DFT results

C2H8ClNOSi in P-1 by DFT (LDA) -> calculated minimum direct band gap 4.874 eV
YPmNa2S4 in P2/m by r²SCAN shifted to the HSE06 gap -> refractive index along c* at a wavelength of 589 nm 2.24, index of refraction for b-polarized light (589 nm) 2.38, na(589 nm) 2.38
Mg2InSbN4 in Pmn21, C on N's site, site 2a at 0 0.35 0.1, in equilibrium with the phases into which the crystal would decompose by r²SCAN with HSE06 band edges -> E_form at the VBM (q = +2) 2.46 eV, E_form at the VBM (q = 0) 4.93 eV, E_form at the VBM (q = -1) 6.77 eV
NiCu2PS4 in I-4 by DFT (r2SCAN) -> me* in the ab plane 4.9 m_e, electron effective mass along the c axis 1.8 m_e
Hf3TiN2 in Amm2 by DFT (r2SCAN) -> product of resistivity and electron mean free path along the least favourable axis 27.6 ×10⁻¹⁶ Ω m²
NiAsO4 (110) in I41md, 13.2 Å film by PBEsol+DMFT -> largest long-lived d-shell local moment in the paramagnetic state 0.955 μ_B, maximum short-time (τ = 0) d-shell moment 1.426 μ_B
SnLi2Na4O5 in I4mm, 119Sn Mössbauer parameters by DFT (r2SCAN) -> tin isomer shift referenced to SnO2 or CaSnO3 0.48 mm/s, quadrupole splitting ΔEQ of Sn -0.15 mm/s, zz component of the Sn electric-field-gradient tensor in its principal axis system 1.86 ×10²¹ V/m², quadrupole asymmetry parameter for tin 0.00
Ir3Ta2B5 in Imm2 by DFT (r2SCAN) -> mean Ta Bader volume 11.3 Å^3, mean Ir Bader volume 16.8 Å^3, mean B Bader volume 7.3 Å^3
chalcopyrite CuBS2 by DFT (r2SCAN) (remark: signs depend on the cell's orientation) -> r41^el -0.49 pm/V, r63^el -0.48 pm/V
CrZnNaO4 in I-4 by r²SCAN+U -> first-neighbor distance r(Cr–O) 1.70 angstrom, first-neighbor distance r(Zn–O) 1.94 angstrom, first-neighbor distance r(Na–O) 2.32 angstrom
Ru5TaSi4 (110) in P4/mmm, 6.2 Å film by hybrid DFT (HSE06) -> electron work function 4.83 eV
ferrous metasilicate in Pbca by PBE0 -> cell length a 5.291 angstrom, lattice parameter b 18.434 angstrom, c 9.145 angstrom; vs lab value: a = 5.239, b = 18.417, c = 9.073 Å (diffraction, on the paper's own axes)